- KYCu2P2 [P-3m1]: DFT (r2SCAN) crystallographic density D_x 4.37 g/cm³, ΔE vs. competing phases -25 meV atom⁻¹, cohesive energy E_c 4.12 eV per atom, total DOS at the Fermi energy 0.17 per eV per atom
- lanthanum scandium oxide (LaScO₃) [P-6m2]: GW (G0W0 from PBE) theoretical electronic band gap 3.0 eV; vs measured: LaScO3 (Pnma): band gap = 6.0 eV (onset of optical conductivity)